First-principles data

compound  symmetry  method  Ce(III) luminescence Stokes shift (est.) [eV]  predicted full width at half maximum of each of the two Ce³⁺ emission sub-bands at 300 K [meV]
ZnCaBaS3  Pnma  an estimate of Ce³⁺'s light (PBEsol ΔSCF and a learned potential's force constants)  0.24  192
Sc2GdRb3O6  P63/mcm  an estimate of Ce³⁺'s light (r2SCAN+U ΔSCF and a learned potential's force constants)  0.29  239
Gd3Al5O12  Ia-3d  an estimate of Ce³⁺'s light (PBEsol ΔSCF and a learned potential's force constants)  0.23  209
YNaSe2  Pmmn  an estimate of Ce³⁺'s light (PBEsol ΔSCF and a learned potential's force constants)  0.29  208
TaCa2Rb3O6  C2/m  an estimate of Ce³⁺'s light (PBEsol ΔSCF and a learned potential's force constants)  0.30  230